Calculated properties

| crystal | space group | system | method | remark | result | observed |
|---|---|---|---|---|---|---|
| SrSiP2 | No. 122 | - | r2SCAN+rVV10 | - | ΔEf -0.84 eV/atom | - |
| NaIn | Fd-3m | +1.2% biaxial strain in the (001) plane | PBEsol | - | wavenumber of the lowest-lying optical phonon at the Brillouin zone centre (negative if imaginary) 96.28 1/cm; electron mean free path at 300 K 12.07 nm | - |
| BiMg2O2(PO4) | Cmcm | - | r2SCAN+rVV10 | - | net magnetization 0.00 Bohr magnetons per atom | - |
| ZnSe | - | at 1.5 GPa | PBEsol | - | average volume per atom 21.8 A^3/atom | ZnSe (F-43m) at ambient pressure: volume = 22.55 Å³/atom (diffraction) |
| HfSiC2 | No. 160 | - | PBEsol | - | wavenumber of the lowest-lying optical phonon at the Brillouin zone centre (negative if imaginary) 123.9 1/cm | - |
| Zr2TaC2N | No. 164 | - | PBEsol | - | mass density 9.414 g/cc; avg. NN distance rNN 2.266 Å; lattice parameter a 3.223 Å; c lattice constant 7.870 Å; avg. NN distance at the Zr site (6 neighbors) 2.294 Å | - |
| CuGeP2 | No. 122 | - | PBEsol | - | mass density 4.473 g/cc; avg. NN distance rNN 2.260 Å; lattice parameter a 5.297 Å; c lattice constant 10.49 Å; avg. NN distance at the Cu site (4 neighbors) 2.234 Å | - |
| vacancy-ordered double perovskite Tl2ZrCl6 | Fm-3m | - | HSEsol | - | calculated band gap 4.57 eV | - |
| Li2Pd2PtO7 | No. 12 | - | DD-r2SCANH with spin-orbit coupling | - | calculated band gap 2.54 eV | - |
| CdHgSeTe | No. 160 | - | r2SCAN0 | - | calculated band gap 1.27 eV | - |
| CmCuPO | P4/nmm | - | r2SCAN | - | mass density 9.37 g/cc; decomposition energy (negative if stable) 18 meV atom⁻¹; E_coh 5.30 eV/atom; density of states at the Fermi level 0.37 per eV per atom | - |
| AlB2N3 | I-4m2 | - | PBEsol | without LO-TO splitting | highest-frequency Γ mode without LO–TO splitting 1105 1/cm | - |
| Ge3N4 | I-43d | - | r2SCAN | - | calculated band gap 2.00 eV | - |
| WCr3B4 | Imm2 | no spin | PBE | - | shear elastic modulus 215 GPa; Young's modulus 524 GPa | - |
| KN3 | No. 166 | - | mBJ | doubtful | hole effective mass (harmonic mean over directions) 3.876 m_e | - |
| CaWO4 | No. 141 | - | PBE | - | calculated band gap 4.36 eV | - |
| MnRhO4 | Cmmm | - | r2SCAN | - | max. atomic moment 2.44 Bohr magnetons; saturation magnetization 0.42 T; unsigned degree of spin polarisation at EF 67 %; energetic preference for ferromagnetism over the lowest-lying alternative ordering 12 meV per magnetic atom | - |
| NdMg7 | No. 225 | - | PBE | - | mass density 2.55 g/cc; decomposition energy (negative if stable) 105 meV atom⁻¹; density of states at the Fermi level 0.62 per eV per atom | - |
| delafossite CuScO2 | No. 166 | - | PET-OMAD-S (machine-learned potential) | - | elastic modulus C44 7.02 GPa; Poisson's ratio (Hill) 0.396; polycrystalline P-wave velocity 6.317 km s⁻¹; transverse elastic wave velocity in the polycrystal 2.623 km s⁻¹; θD^el 380.1 K | - |
| Mn2SiSe4 | No. 62 | - | r2SCAN+rVV10 | - | calculated band gap 1.01 eV | - |
| RbK2SmV2O8 | No. 164 | - | r2SCAN+rVV10 | - | K0 51 GPa | - |
| hexagonal Ge2Sb2Te5 | - | - | rVV10 | without LO-TO splitting | highest-frequency Γ mode without LO–TO splitting 158 1/cm | Ge2Sb2Te5 (alloy, P-3m1): highest zone-centre phonon = 173.4 cm⁻¹ (Raman scattering at 633 nm) |
| fluorite CdF2 | - | - | PBE | - | average volume per atom 13.8 A^3/atom | volume = 13.03 Å³/atom (diffraction) |
| RhPtO4 | No. 65 | (010) surface, 6.4 Å film | WC | - | near-Fermi-level density of states (DOS, window half-width ≈ 0.2 eV) 0.660 states/eV per atom | - |